First-principles data

Boltzmann equation in r2SCAN gives xenotime YPO4 (temperature: 300) an average lattice thermal conductivity at room temperature (r2SCAN) of 17.2 W/m-K, a r2SCAN BTE phonon thermal conductivity κph in the direction of poorest heat conduction at room temperature of 14.57 W/m-K, a ratio of maximum to minimum directional lattice thermal conductivity at room temperature from the Boltzmann transport equation with the r2SCAN functional of 1.54, a mean ratio of phonon line width to phonon frequency at room temperature (DFT-BTE, r2SCAN) of 0.91 % and a r2SCAN BTE coherent share of κ_lat at room temperature of 2.07 %. As measured, it has a thermal conductivity of 12.02 W/(m K) (polycrystal, 98% dense, 293 K, from thermal diffusivity and specific heat).
Boltzmann equation in r2SCAN gives β-Y2Si2O7 in C2/m (temperature: 300) an average lattice thermal conductivity at room temperature (r2SCAN) of 8.3 W/m-K, a r2SCAN BTE phonon thermal conductivity κph in the direction of poorest heat conduction at room temperature of 6.22 W/m-K, a ratio of maximum to minimum directional lattice thermal conductivity at room temperature from the Boltzmann transport equation with the r2SCAN functional of 1.69, a mean ratio of phonon line width to phonon frequency at room temperature (DFT-BTE, r2SCAN) of 1.71 % and a r2SCAN BTE coherent share of κ_lat at room temperature of 3.49 %. Experimentally, it has a thermal conductivity of 6.3 W/(m K) (polycrystal, 295 K, steady-state thermoreflectance).
Boltzmann equation in r2SCAN predicts that Al2MgSiN4 in Pmn2_1 (temperature: 300) has an average lattice thermal conductivity at room temperature (r2SCAN) of 103.7 W/m-K, a r2SCAN BTE phonon thermal conductivity κph in the direction of poorest heat conduction at room temperature of 100.79 W/m-K, a ratio of maximum to minimum directional lattice thermal conductivity at room temperature from the Boltzmann transport equation with the r2SCAN functional of 1.07, a mean ratio of phonon line width to phonon frequency at room temperature (DFT-BTE, r2SCAN) of 0.30 % and a r2SCAN BTE coherent share of κ_lat at room temperature of 0.00 %.
Boltzmann equation in r2SCAN predicts that MgO in Fm-3m (temperature: 300) has an average lattice thermal conductivity at room temperature (r2SCAN) of 58.2 W/m-K, a r2SCAN BTE phonon thermal conductivity κph in the direction of poorest heat conduction at room temperature of 58.23 W/m-K, a ratio of maximum to minimum directional lattice thermal conductivity at room temperature from the Boltzmann transport equation with the r2SCAN functional of 1.00, a mean ratio of phonon line width to phonon frequency at room temperature (DFT-BTE, r2SCAN) of 0.72 % and a r2SCAN BTE coherent share of κ_lat at room temperature of 0.40 %. In the lab, MgO (Fm-3m) shows a thermal conductivity of 37.7 W/(m K) (cubic, 311 K).